Computed values

crystal & space group & system & theory & remark & result & expt. \\
\hline
La$_3$Au$_2$N & C2/c & - & DFT (r2SCAN) & - & electrons per atom (filled shells, La 5d) 1.9; band centre from the Fermi level (filled shells, La 5d) -2.47 eV; electrons per atom (filled shells, La 4f) 0.2; band centre from the Fermi level (filled shells, La 4f) -2.60 eV; electrons per atom (filled shells, Au 5d) 9.6; band centre from the Fermi level (filled shells, Au 5d) -4.91 eV & - \\
La2Cu2O5 & P42/m & Ba substituting for La, 1 in 8 & hybrid DFT (HSE06) & doubtful: the cell isn't fully relaxed & density of states within about 0.4 eV of the Fermi level 0.188 states/eV per atom & - \\
TiSb & P2$_1$3 & - & TM & - & energy of formation -0.65 eV per atom & TiSb (P63/mmc): formation enthalpy = -126.6 kJ/mol (powder, 298 K, high-temperature direct synthesis calorimetry) \\
K$_3$La$_3$S$_3$Te$_2$Se & Cm & - & DFT (PBEsol) & - & static permittivity 13.1 & - \\
NaPr$_2$OsO$_6$ & P2$_1$/c & - & DFT (r2SCAN) & - & rms displacement at 298 K (Os, a) 0.060 Å; rms displacement at 298 K (Os, b) 0.058 Å; rms displacement at 298 K (Os, c) 0.059 Å; rms displacement at 298 K (O, a) 0.087 Å; rms displacement at 298 K (O, b) 0.083 Å; rms displacement at 298 K (O, c) 0.088 Å & - \\
Ti$_2$WPt & Fm$\bar{3}$m & in the unit cell of Ti$_2$WCu & DFT (r2SCAN) & - & electron-phonon coupling constant λ 0.107; electrons' mean free path at 300 K 22.97 nm & - \\
Cs$_2$AuCl & P4/mmm & - & BEEF-vdW & - & computed band gap 2.27 eV & - \\
CoPd$_3$In$_2$ & Cm & in the unit cell of CoCu$_3$In$_2$ & HSEsol & - & net moment 0.31 μB per atom & - \\
ZrZnIn$_2$ & P4/mmm & - & DFT (r2SCAN) & - & mean Bader basin volume (Zr) 16.6 Å³; mean Bader basin volume (Zn) 18.1 Å³; mean Bader basin volume (In) 22.6 Å³ & - \\
AgNO3 & R3c & Cd on Ag's site, in equilibrium with the phases into which the crystal would decompose & r²SCAN with HSE06 band edges & further charges may be stable & formation energy with Fermi level at valence band top (charge +1) -0.76 eV & - \\
(0 1 0)-oriented thortveitite-type In$_2$Ge$_2$O$_7$ surface & C2/m & In-terminated, with 2 O beneath & DFT (r2SCAN) & - & computed gap at face 2.35 eV & - \\
PdCrO2 & R-3m & - & AM05 & - & bulk modulus 177 GPa & - \\
Sn$_2$HgZnS$_4$ & R3m & - & hybrid DFT (HSE06) & - & density 4.629 g/cm³; mean distance to the nearest neighbour 2.536 Å; lattice constant a 3.985 Å; lattice constant c 49.44 Å; mean distance from the Sn site to its 4 nearest neighbours 2.887 Å & - \\
SrLaIr & P2$_1$/m & - & DFT (r2SCAN) & - & interband ε2 (0.5 eV) 49; interband ε2 (0.75 eV) 39; interband ε2 (1 eV) 31; interband ε2 (1.25 eV) 25; interband ε2 (1.5 eV) 15; interband ε2 (2 eV) 8.8 & - \\
ScPt$_2$Zn$_2$Ga$_2$ & R$\bar{3}$m & - & DFT (r2SCAN) & - & states at Fermi level with spin-orbit coupling 0.45 per eV per atom & - \\
Cd$_3$ZnTe$_4$ & P$\bar{4}$3m & - & r²SCAN+rVV10 & - & density 5.77 g/cm³; energy above competing phases 8 meV/atom; cohesive energy 2.47 eV/atom & - \\
Ba$_5$Sb$_2$O$_9$(O$_2$) & C2/c & - & DFT (r2SCAN) & - & mean electron mass 0.90 electron masses & - \\
NbVMo$_2$ & Pmma & - & DFT (r2SCAN) & - & resistivity times mean free path along worst axis 10.3 ×10⁻¹⁶ Ω m² & - \\
(1 0 0)-oriented Ga$_3$Al$_2$N$_2$P$_3$ surface & I$\bar{4}$m2 & 7.2 Å slab & HSE12s & doubtful: it includes the strain energy of another functional's geometry & surface energy 0.83 J/m² & - \\
Ag$_2$AsHSe$_4$ & P1 & - & r²SCAN shifted to the HSE06 gap & - & refractive index at long wavelengths 2.87; electronic permittivity 8.26; refractive index at 589 nm 3.65; birefringence at long wavelengths 0.201; birefringence at 589 nm 0.652; onset of direct absorption at 1 per μm 1.60 eV & - \\
AgAl7 & P-1 & - & DFT (r2SCAN) & - & electrons per atom (filled shells, Ag 4d) 9.7; band centre from the Fermi level (filled shells, Ag 4d) -6.11 eV; electrons per atom (filled shells, Al 3p) 2.1; band centre from the Fermi level (filled shells, Al 3p) -4.50 eV & - \\
V$_2$RhPd & P4/mmm & - & DFT (r2SCAN) & - & mean Bader charge (V) 1.00 e; mean Bader charge (Rh) -1.07 e; mean Bader charge (Pd) -0.92 e & - \\
KNd$_2$NbO$_6$ & C2/m & evaluated at temperature T = 600 K & DFT (r2SCAN) & - & frequency below which heat is carried (50%) 55 cm-1; frequency below which heat is carried (90%) 211 cm-1 & - \\
Ir$_2$Cd$_3$H$_{12}$ & P1 & - & DFT (r2SCAN) & - & elastic constant (C11) 99.3 GPa; elastic constant (C12) 35.1 GPa; elastic constant (C13) 23.6 GPa; elastic constant (C22) 68.4 GPa; elastic constant (C23) 5.2 GPa; elastic constant (C33) 77.4 GPa & - \\